Simulation summary

Zr2SbSe6 (C2/m, monoclinic)
functional: r2SCAN+rVV10
dip position in the reflection spectrum: 570 nm
reflectivity at the dip wavelength: 29 %

Cs4SiTe4 (P-43n, cubic)
functional: r2SCAN meta-GGA
net magnetic moment μ: 0.00 μB per atom

Au₃Bi₄Sm₃ (I4̄3d), Sm on the Au site
functional: r2SCAN+rVV10 with HSE06 band edges
300 K emission peak width (FWHM) for capture of a CBM electron by the +2 charge state: 0.17 eV

AuIn5Te8 (C2, monoclinic)
functional: r2SCAN+rVV10 and r2SCAN
position of the strongest infrared absorption band: 139 cm^-1
IR intensity of the most intense mode: 245 km/mol
total integrated IR intensity: 1810 km/mol
highest polar longitudinal optical phonon frequency: 188 cm^-1

Bi2AuPuO8 (P-1, triclinic)
functional: r2SCAN meta-GGA
saturation magnetic polarisation Js: 0.066 T

CrMoF6 (R-3, rhombohedral)
functional: r2SCAN + spin-orbit coupling
orbital moment of Cr for c-axis magnetisation: -0.025 μB
orbital moment of Mo for c-axis magnetisation: -0.072 μB
Cr orbital moment for magnetization along the a axis: -0.025 μB
Mo orbital moment for magnetization along the a axis: -0.074 μB

Pd6BiSe (R-3m, rhombohedral)
functional: r2SCAN meta-GGA
C11: 172 GPa
C12: 137 GPa
C13: 100 GPa
C33: 228 GPa
C44: 17.3 GPa
C14: -13.1 GPa

kieserite (MgSO4·H2O), carbon incorporated on the oxygen sublattice (CO), 8f lattice site located at 0.03, 0.3, 0.1
functional: r2SCAN with HSE06 band edges
ZPL energy for electron capture by the 0 charge state: 3.91 eV
Franck–Condon relaxation energy on electron trapping by the 0 charge state: 2.84 eV

Gd2InSbO7 (Imma, orthorhombic), recoil-free γ-ray resonance absorption by gadolinium-155
functional: r2SCAN meta-GGA
average isomer shift relative to the SmPd3 source: 0.58 mm/s

AcAlH6 (R-3m, rhombohedral)
functional: r2SCAN meta-GGA
1s-projected electron count per H site in the occupied bands: 1.1
occupied H 1s band center relative to the valence band maximum: -2.33 eV

Li5Mn3Cr2O10 (P-1, triclinic)
functional: r2SCAN+U
3d-projected electron count per Mn site in the occupied bands: 5.0
occupied Mn 3d band center relative to the valence band maximum: -3.87 eV
3d-projected electron count per Cr site in the occupied bands: 4.1
occupied Cr 3d band center relative to the valence band maximum: -2.11 eV
2p-projected electron count per O site in the occupied bands: 5.1
occupied O 2p band center relative to the valence band maximum: -3.48 eV

cubic perovskite potassium trifluoronickelate
functional: r2SCAN+D3
bulk elastic modulus: 92 GPa
expt.: bulk modulus 85 GPa (from the measured elastic constants of Rousseau et al. 1974)

Ge(TeO3)2 (P21/c)
functional: r2SCAN meta-GGA
relative change in cell parameter a (%) for a relative volume change of 1%: 0.14
Δb/b (%) per 1% ΔV/V: 0.50
Δc/c0 in percent at a ΔV/V0 of 1%: 0.36

La5Al2Bi (I4/mcm, tetragonal)
functional: r2SCAN meta-GGA
calculated band gap: 0.00 eV

PbSi3Ge4 (R3m, rhombohedral)
functional: BLYP
mean density of states in a window of roughly ±0.2 eV centred on EF: 0.133 states/eV per atom

Sb2TeI (R-3m, rhombohedral)
functional: r2SCAN+rVV10 shifted to the HSE06 gap
calculated optical absorption onset relative to Eg: 0.16 eV
threshold energy for direct absorption of 10 per micrometer: 0.98 eV
α_dir(589 nm): 29 per μm
limiting efficiency of a 0.5-micrometre-thick solar cell based on the direct absorption spectrum: 13.9 %

Ca3AgGa (Cmcm)
functional: r2SCAN meta-GGA
Bader volume averaged over Ca sites: 17.9 Å3
Bader volume averaged over Ag sites: 43.7 Å3
Bader volume averaged over Ga sites: 43.4 Å3

HfNbAg (I4mm, tetragonal)
functional: DFT (PBEsol)
elastic constant C13: 110.2 GPa
elastic constant C33: 211.8 GPa
elastic constant C44: 51.29 GPa
Poisson's ratio (Hill): 0.401
longitudinal sound velocity vl (polycrystalline): 3.914 km s⁻¹
S-wave velocity of the polycrystalline material: 1.592 km s⁻¹

Zr2WPt (P4/mmm, tetragonal)
functional: r2SCAN meta-GGA
average volume per atom: 18.6 Å³/atom

RbAgScCl5 (C2/c, monoclinic)
functional: r2SCAN+rVV10
energy above the convex hull: 44 meV/atom
cohesive energy per atom: 3.84 eV per atom
mass per unit volume: 3.14 g/cm3

As2Te3O11 (P-1), at 300 K
functional: r2SCAN+rVV10
lattice thermal conductivity along the a axis within a single 100 nm grain: 3.7 W/mK
lattice thermal conductivity along the b axis within a single 100 nm grain: 1.9 W/mK
c-axis lattice thermal conductivity of a single 100 nm grain: 2.4 W/mK

Sr7Ca (Fm-3m)
functional: r2SCAN meta-GGA
real permittivity ε′ at 633 nm: -8.9
Im(ε) at 633 nm: 5.8

CsTlGeF6 (P312)
functional: r2SCAN shifted to the HSE06 gap
RI (long-wavelength limit): 1.49
high-frequency relative permittivity: 2.23
RI at 589 nm: 1.51
birefringence in the long-wavelength limit: 0.014
birefringence at 589 nm: 0.013
Abbe coefficient: 46

CaBiO2I (Cmcm, orthorhombic)
functional: r2SCAN meta-GGA
effective hole mass parallel to a: 0.58 m_e
hole mass parallel to the c-axis: 0.90 m_e
hole effective mass along b: 14 m_e